First-principles data

Mn2V2O7 [P21/c]
functional: HSE
largest magnitude of the magnetisation integrated over one Mn-centred atomic sphere: 4.17 μ_B
experiment: Mn2V2O7 (alpha, triclinic, P-1): ordered moment 5.19 μB (single crystal, for Mn, 4 K, single-crystal neutron diffraction refinement)

Mg6SiSn2 [Immm, orthorhombic]
functional: HSE06+SOC
thermopower S (undoped, c direction, 300 K): -239 μV/K
thermopower S (undoped, c direction, 600 K): -183 μV/K
thermopower S (undoped, c direction, 900 K): -151 μV/K

AgHfZr2 (110) surface [P4/mmm, tetragonal], 4.4 Å thick film
functional: HSE12s
WF: 3.9 eV

Y5Zn [P4/mmm, tetragonal]
functional: GGA-PBEsol
ρλ perpendicular to the c-axis: 13.68 10⁻¹⁶ Ω m²
ρλ figure of merit for c-axis transport: 35.47 10⁻¹⁶ Ω m²
polycrystalline Poisson's ratio ν (Hill average): 0.248
longitudinal sound speed in the polycrystalline material: 4.060 km/s
aggregate shear-wave velocity V_S: 2.351 km/s
θ_D^el: 256.0 K

ClO4Tm3 [Cmcm, orthorhombic]
functional: r²SCAN
formation energy: -3.8 eV/atom

AgSSe [P2/m, monoclinic]
functional: r²SCAN
ε_2^inter(3 eV): 2.6
ε_2^inter(5 eV): 5.8

orthorhombic yttrium(III) fluoride [Pnma, orthorhombic], Y(i)
functional: r2SCAN with HSE06 band edges
number of unpaired spins in charge state -3: 0.00

LaRhPdIn2 [P4/nmm]
functional: r²SCAN
real relative permittivity (n² − k²) at 633 nm: -5.5
ε″(633 nm): 15